{"formula": "copper indium selenide (CuInSe2)", "sg": "P-4m2", "observed": "CuInSe2 (I-42d): standard entropy 163 J/(mol K) (298 K, EMF); CuInSe2 (chalcopyrite, I-42d): linear thermal expansion coefficient 6.6 10⁻⁶/K (300 K)", "xc": "r²SCAN", "mean linear expansion coefficient α at room temperature [×10⁻⁶ K⁻¹]": 8.201, "mode-averaged Grüneisen parameter at room temperature": 0.956, "heat capacity at constant pressure (300 K) [J/(mol K)]": 96.32, "entropy at 298.15 K [J/(mol K)]": 158.76}
{"formula": "Pb3Ca", "sg": "Pm-3m", "xc": "PBEsol", "mean linear expansion coefficient α at room temperature [×10⁻⁶ K⁻¹]": 20.45, "mode-averaged Grüneisen parameter at room temperature": 1.900, "heat capacity at constant pressure (300 K) [J/(mol K)]": 102.72, "entropy at 298.15 K [J/(mol K)]": 208.44}
{"formula": "MgTe", "sg": "Fm-3m", "observed": "MgTe (hexagonal, P63mc): standard entropy 74.5 J/(mol K) (298 K)", "xc": "PET-OMAD-S (machine-learned potential)", "mean linear expansion coefficient α at room temperature [×10⁻⁶ K⁻¹]": 14.14, "mode-averaged Grüneisen parameter at room temperature": 1.394, "heat capacity at constant pressure (300 K) [J/(mol K)]": 48.94, "entropy at 298.15 K [J/(mol K)]": 80.68}
{"formula": "elemental iron (Fe)", "sg": "Fm-3m", "observed": "Fe (Im-3m): Grüneisen parameter 1.7 (298 K, from compiled expansion), heat capacity 25.2 J/(mol K) (298 K); Fe (alpha, Im-3m): linear thermal expansion coefficient 11.7 10⁻⁶/K", "xc": "r²SCAN", "remark": "doubtful", "mean linear expansion coefficient α at room temperature [×10⁻⁶ K⁻¹]": 9.223, "mode-averaged Grüneisen parameter at room temperature": 2.181, "heat capacity at constant pressure (300 K) [J/(mol K)]": 24.33}
{"formula": "B2 AlRu", "sg": "Pm-3m", "xc": "LDA", "mean linear expansion coefficient α at room temperature [×10⁻⁶ K⁻¹]": 7.621, "mode-averaged Grüneisen parameter at room temperature": 1.835, "heat capacity at constant pressure (300 K) [J/(mol K)]": 45.68, "entropy at 298.15 K [J/(mol K)]": 50.32}
{"formula": "ReOs", "sg": "Pmma", "xc": "PBEsol", "mean linear expansion coefficient α at room temperature [×10⁻⁶ K⁻¹]": 4.835, "mode-averaged Grüneisen parameter at room temperature": 2.181, "heat capacity at constant pressure (300 K) [J/(mol K)]": 48.88, "entropy at 298.15 K [J/(mol K)]": 66.94}
{"formula": "PbSnTe2", "sg": "P4/mmm", "xc": "PBEsol", "mean linear expansion coefficient α at room temperature [×10⁻⁶ K⁻¹]": 21.55, "mode-averaged Grüneisen parameter at room temperature": 2.421, "heat capacity at constant pressure (300 K) [J/(mol K)]": 103.24, "entropy at 298.15 K [J/(mol K)]": 211.48}
{"formula": "Ga2PN", "sg": "Cm", "xc": "PET-OMAD-S (machine-learned potential)", "mean linear expansion coefficient α at room temperature [×10⁻⁶ K⁻¹]": 5.243, "mode-averaged Grüneisen parameter at room temperature": 0.790, "heat capacity at constant pressure (300 K) [J/(mol K)]": 82.48, "entropy at 298.15 K [J/(mol K)]": 91.48}
{"formula": "In4Pd3Ni", "sg": "Im-3m", "xc": "r²SCAN", "mean linear expansion coefficient α at room temperature [×10⁻⁶ K⁻¹]": 19.74, "mode-averaged Grüneisen parameter at room temperature": 3.319, "heat capacity at constant pressure (300 K) [J/(mol K)]": 208.16, "entropy at 298.15 K [J/(mol K)]": 350.96}
{"formula": "gallium monosulfide (GaS)", "sg": "Pnnm", "observed": "GaS (P63/mmc): heat capacity 10.998 cal/(mol K) (298 K), standard entropy 57.1 J/(mol K) (298 K, low-temperature calorimetry)", "xc": "PBEsol", "mean linear expansion coefficient α at room temperature [×10⁻⁶ K⁻¹]": 12.09, "mode-averaged Grüneisen parameter at room temperature": 0.309, "heat capacity at constant pressure (300 K) [J/(mol K)]": 45.18, "entropy at 298.15 K [J/(mol K)]": 58.54}
{"formula": "Zr2SiGeO8", "sg": "I-4m2", "xc": "r²SCAN", "mean linear expansion coefficient α at room temperature [×10⁻⁶ K⁻¹]": 2.738, "mode-averaged Grüneisen parameter at room temperature": 0.702, "heat capacity at constant pressure (300 K) [J/(mol K)]": 208.6, "entropy at 298.15 K [J/(mol K)]": 186.8}
{"formula": "B2 CuSc", "sg": "Pm-3m", "xc": "PBEsol", "mean linear expansion coefficient α at room temperature [×10⁻⁶ K⁻¹]": 13.47, "mode-averaged Grüneisen parameter at room temperature": 1.626, "heat capacity at constant pressure (300 K) [J/(mol K)]": 49.58, "entropy at 298.15 K [J/(mol K)]": 73.96}
{"formula": "B2 PdCa", "xc": "r²SCAN", "mean linear expansion coefficient α at room temperature [×10⁻⁶ K⁻¹]": 18.83, "mode-averaged Grüneisen parameter at room temperature": 1.860, "heat capacity at constant pressure (300 K) [J/(mol K)]": 50.18, "entropy at 298.15 K [J/(mol K)]": 84.08}
{"formula": "wurtzite AlN", "sg": "P63mc", "observed": "linear thermal expansion coefficient 5.7 10⁻⁶/K (crucible material), heat capacity 30.2 J/(mol K) (ceramic, 300 K), standard entropy 20 J/(mol K) (hexagonal, 298.15 K)", "xc": "PET-OMAD-S (machine-learned potential)", "mean linear expansion coefficient α at room temperature [×10⁻⁶ K⁻¹]": 3.359, "mode-averaged Grüneisen parameter at room temperature": 0.799, "heat capacity at constant pressure (300 K) [J/(mol K)]": 30.80, "entropy at 298.15 K [J/(mol K)]": 21.12}
{"formula": "Mg2Si2AsP3", "sg": "C2", "xc": "PBEsol", "mean linear expansion coefficient α at room temperature [×10⁻⁶ K⁻¹]": 1.855, "mode-averaged Grüneisen parameter at room temperature": 0.238, "heat capacity at constant pressure (300 K) [J/(mol K)]": 169.84, "entropy at 298.15 K [J/(mol K)]": 197.60}
{"formula": "chalcopyrite CdSnAs2", "sg": "I-42d", "observed": "linear thermal expansion coefficient 4.7 10⁻⁶/K (300 K), heat capacity 97.6 J/(mol K), standard entropy 173.3 J/(mol K)", "xc": "PET-OMAD-S (machine-learned potential)", "mean linear expansion coefficient α at room temperature [×10⁻⁶ K⁻¹]": 5.615, "mode-averaged Grüneisen parameter at room temperature": 0.641, "heat capacity at constant pressure (300 K) [J/(mol K)]": 95.60, "entropy at 298.15 K [J/(mol K)]": 159.48}
{"formula": "Ca3SrSe4", "sg": "Pm-3m", "xc": "PET-OMAD-S (machine-learned potential)", "mean linear expansion coefficient α at room temperature [×10⁻⁶ K⁻¹]": 16.09, "mode-averaged Grüneisen parameter at room temperature": 1.588, "heat capacity at constant pressure (300 K) [J/(mol K)]": 196.24, "entropy at 298.15 K [J/(mol K)]": 296.96}
{"formula": "GaCuTeSe", "sg": "Cc", "xc": "r²SCAN", "mean linear expansion coefficient α at room temperature [×10⁻⁶ K⁻¹]": 9.484, "mode-averaged Grüneisen parameter at room temperature": 1.077, "heat capacity at constant pressure (300 K) [J/(mol K)]": 96.20, "entropy at 298.15 K [J/(mol K)]": 152.80}
{"formula": "cadmium(II) telluride (CdTe)", "observed": "linear thermal expansion coefficient 4.9 10⁻⁶/K (300 K), Grüneisen parameter -0.85 (zincblende, low-temperature limit, from thermal expansion), heat capacity 50.4 J/(mol K) (300 K), standard entropy 95.2 J/(mol K) (cubic, 298 K)", "xc": "PBEsol", "mean linear expansion coefficient α at room temperature [×10⁻⁶ K⁻¹]": 5.081, "mode-averaged Grüneisen parameter at room temperature": 0.541, "heat capacity at constant pressure (300 K) [J/(mol K)]": 48.80, "entropy at 298.15 K [J/(mol K)]": 94.82}
{"formula": "MgAgAs-type PtTiGe", "xc": "PET-OMAD-S (machine-learned potential)", "mean linear expansion coefficient α at room temperature [×10⁻⁶ K⁻¹]": 7.385, "mode-averaged Grüneisen parameter at room temperature": 1.563, "heat capacity at constant pressure (300 K) [J/(mol K)]": 70.14, "entropy at 298.15 K [J/(mol K)]": 92.97}
{"formula": "PtAg3Mg4Sb4", "sg": "P-43m", "xc": "PET-OMAD-S (machine-learned potential)", "mean linear expansion coefficient α at room temperature [×10⁻⁶ K⁻¹]": 17.68, "mode-averaged Grüneisen parameter at room temperature": 1.990, "heat capacity at constant pressure (300 K) [J/(mol K)]": 296.4, "entropy at 298.15 K [J/(mol K)]": 469.3}
{"formula": "Zr2Si2SeS", "sg": "P4mm", "xc": "PBEsol", "mean linear expansion coefficient α at room temperature [×10⁻⁶ K⁻¹]": 8.057, "mode-averaged Grüneisen parameter at room temperature": 1.343, "heat capacity at constant pressure (300 K) [J/(mol K)]": 134.82, "entropy at 298.15 K [J/(mol K)]": 149.16}
{"formula": "GaIn2Ag3O6", "sg": "C2/m", "xc": "PET-OMAD-S (machine-learned potential)", "mean linear expansion coefficient α at room temperature [×10⁻⁶ K⁻¹]": 7.876, "mode-averaged Grüneisen parameter at room temperature": 1.174, "heat capacity at constant pressure (300 K) [J/(mol K)]": 247.9, "entropy at 298.15 K [J/(mol K)]": 306.1}
{"formula": "lonsdaleite (carbon) (C)", "sg": "P6_3/mmc", "observed": "C (diamond, Fd-3m): linear thermal expansion coefficient 1.05 10⁻⁶/K (298 K), Grüneisen parameter 1.1 (293 K, from expansion), heat capacity 6.25 J/(mol K) (298 K, type 1); C (graphite, P63/mmc): standard entropy 5.74 J/(mol K) (298 K)", "xc": "PBEsol", "mean linear expansion coefficient α at room temperature [×10⁻⁶ K⁻¹]": 0.980, "mode-averaged Grüneisen parameter at room temperature": 0.709, "heat capacity at constant pressure (300 K) [J/(mol K)]": 6.367, "entropy at 298.15 K [J/(mol K)]": 2.409}